Computed values

At the r2SCAN+rVV10 with HSE06 band edges level, a trigonal SiO2(10-10)/BiGaO3(100) junction, coincidence cell 2 shows a barrier height for holes going from the film to the substrate of -1.72 eV and a barrier height for electrons going from the substrate to the film of 3.21 eV.
At the r²SCAN level, Nb5Ga3 in I4/mcm, No. 140 shows a (ρλ)_max (worst transport axis) of 33.3 ×10⁻¹⁶ Ω m².
At the PBEsol+DMFT level, Mg6Co2Ag in P-3m1, No. 164 shows a largest paramagnetic-state d-shell local moment at long times of 0.614 Bohr magnetons, a maximum equal-time d-shell moment of 1.404 Bohr magnetons and a quasiparticle mass renormalisation of 1.854.
According to HSE06+D3, C4H6Cl10Si4 in P-1 has a calculated band gap of 6.46 eV.
At the r²SCAN level, Ac2PuO6 in Pnnm, No. 58 shows a bulk modulus B_0 of 80 GPa.
When unstrained Rb2SnCl6 (Fm-3m) is measured, the optical gap is 4.42 eV (powder, diffuse reflectance). At the evGW0@r2SCAN level, vacancy-ordered double perovskite rubidium hexachlorostannate (-1% uniaxial strain along [001]) shows a calculated band gap of 5.74 eV.
According to r²SCAN, Mo2Be3B2 in C2/m, No. 12 has a (ρλ)_max (worst transport axis) of 19.8 ×10⁻¹⁶ Ω m².
Experiment gives ThRh (Cmcm) a superconducting temperature of 0.36 K (B_f). According to r²SCAN, ThRh in Cmcm has an electron-phonon coupling parameter λ_ep of 0.37, a proportion of the total e-ph coupling strength λ carried by the three lowest-lying branches of 52 %, a superconducting critical temperature T_c of 0.00 K, an anisotropic superconducting transition temperature of 0.10 K, a renormalized Sommerfeld coefficient γ_0(1 + λ_ep) of 3.9 mJ/(K² mol of formula units) and a D(E_F) including both spins of 0.61 per eV per atom.